First-principles data

formula	space group	system	experiment	method	cell volume per atom [Å^3/atom]
cubic lanthanum dihydride	-	-	volume 15.17 Å³/atom (diffraction)	DFT-PBE	15
CsRbSeO₃	#164	-	-	DFT-r2SCAN	23
HZO	#59	-	-	SevenNet-l3i5 (machine-learned potential)	12
half-Heusler YNiBi	F-43m	-	-	r2SCAN+rVV10	22
ε-hafnium dihydride	-	(001) in-plane biaxial strain of -0.8%	unstrained HfH2 (I4/mmm): volume 8.77 Å³/atom (diffraction)	DFT (LDA)	8
TaCoB	Pnma	no spin	-	DFT-r2SCAN	11
LiZrSb	#194	-	-	DFT-r2SCAN	20
HoWN₃	#62	-	-	DFT-PBE	12
antiperovskite Sc₃InB	-	-	volume 18.96 Å³/atom (diffraction)	DFT-r2SCAN	21
Ba₂PtHg	#225	-	-	DFT-r2SCAN	31
YGaN₂	#156	-	-	DFT (LDA)	14
GaAl3N4	P-4m2	-	-	PBE+D4	11
SrZn2Sb2	P-3m1	-	volume 27.06 Å³/atom (diffraction)	DFT-PBEsol	26
BeCN₂	#59	-	-	r2SCAN+rVV10	9
BAlN2	R-3m	-	-	DFT (LDA)	7
IrCuAl₂	#123	-	-	DFT-PBEsol	13
NbSeCl	#160	-	-	r2SCAN+rVV10	21
Mo2O3	R-3c	-	-	r2SCAN+U+rVV10	12
chromium dihydride	#139	-	-	DFT-r2SCAN	7
sodium orthoniobate	#121	-	Na3NbO4 (C2/m): volume 12.16 Å³/atom (20 K, diffraction)	DFT-r2SCAN	16
Rb₂GeBr₆	#186	-	-	r2SCAN+rVV10	31
KRa₃F₆	#166	-	-	rev-vdW-DF2	26
hexagonal Li3P	P63/mmc	-	volume 14.63 Å³/atom (167 K, diffraction)	DFT-r2SCAN	15
sodium gallate	#166	-	NaGaO2 (Pna21): volume 13.12 Å³/atom (diffraction)	DFT-r2SCAN	10
white tin (tin)	-	under 4.5 GPa pressure	Sn (I41/amd) at ambient pressure: volume 27.05 Å³/atom (diffraction)	GFN1-xTB (tight binding)	21
LiTi₃N	#221	-	-	DFT-PBE	14
Sr₂CdAs₂	#36	-	volume 28.52 Å³/atom (150 K, diffraction)	DFT-r2SCAN	29
LiCoSe	#129	-	-	r2SCAN+rVV10	15
SrGa₄As₄	#164	-	-	DFT-r2SCAN	24
wurtzite CdSe	P63mc	at 1 GPa	CdSe (P63mc) at ambient pressure: volume 28.05 Å³/atom (diffraction)	DFT (LDA)	27
tetragonal titanium hydride	-	-	volume 7.25 Å³/atom (diffraction)	PET-OMAD-S (machine-learned potential)	7
TiFeOsSi	#129	-	-	DFT-r2SCAN	12